Calculated properties

In the lab, ZnNa2SiO4 (Pc) shows a volume of 12.51 Å³/atom (diffraction). Calculations on ZnNa<sub>2</sub>SiO<sub>4</sub> (I-42m) with DFT (r2SCAN) yield a cell volume per atom of 12.2 Å^3/atom. With DFT (r2SCAN), we obtain for orthorhombic Pb(NO3)F (No. 44) a cell volume per atom of 16.1 Å^3/atom. With DFT (r2SCAN), we obtain for Sn<sub>5</sub>Mn<sub>6</sub>HfSb (P-6m2) a cell volume per atom of 18.5 Å^3/atom. As measured, InN (P63mc) has a volume of 15.39 Å³/atom (diffraction). With TPSS, we obtain for InN a cell volume per atom of 16.0 Å^3/atom. Calculations on LaLi<sub>3</sub>O (Cmcm) with DFT (r2SCAN) yield a cell volume per atom of 22.9 Å^3/atom. Experimentally, TiBaO3 (P4mm) has a volume of 12.86 Å³/atom (diffraction). Calculations on tetragonal perovskite TiBaO<sub>3</sub> with DFT (PBE) yield a cell volume per atom of 13.4 Å^3/atom. With DFT (r2SCAN), we obtain for Ta2CSb2 (P-3m1) a cell volume per atom of 19.7 Å^3/atom. Experiment gives YNaCs2Cl6 (Fm-3m) a volume of 30.97 Å³/atom (diffraction). With DFT (LDA), we obtain for YNaCs<sub>2</sub>Cl<sub>6</sub> (Fm-3m) a cell volume per atom of 28.0 Å^3/atom. With r²SCAN+rVV10, we obtain for Ni<sub>2</sub>RbS<sub>3</sub> (R-3m) a cell volume per atom of 20.8 Å^3/atom. Measurements on AlLiO2 (P41212) find a volume of 10.43 Å³/atom (345 K, diffraction). Calculations on alpha-AlLiO<sub>2</sub> with DFT (PBEsol) yield a cell volume per atom of 8.1 Å^3/atom. With DFT (r2SCAN), we obtain for Mo<sub>2</sub>TaC (I4/mmm) a cell volume per atom of 13.8 Å^3/atom. Experiment gives MoN (P63mc) a volume of 10.01 Å³/atom (diffraction). With SevenNet-0 (machine-learned potential), we obtain for WC-type MoN (P-6m2) a cell volume per atom of 10.3 Å^3/atom. Measurements on unstrained Y2C (R-3m) find a volume of 22.71 Å³/atom (diffraction). Calculations on Y<sub>2</sub>C (R-3m) (uniaxial strain ∥ [0001]: -1.5%) with DFT (PBE) yield a cell volume per atom of 22.8 Å^3/atom. Calculations on Ge<sub>3</sub>SeS<sub>2</sub> (Pnma) with DFT (r2SCAN) yield a cell volume per atom of 23.1 Å^3/atom. With DFT (r2SCAN), we obtain for Mo<sub>2</sub>BiRbO<sub>8</sub> (Pccm) a cell volume per atom of 16.0 Å^3/atom. Calculations on SnNi<sub>2</sub>Ge (Pmn2<sub>1</sub>) with DFT (r2SCAN) yield a cell volume per atom of 14.9 Å^3/atom.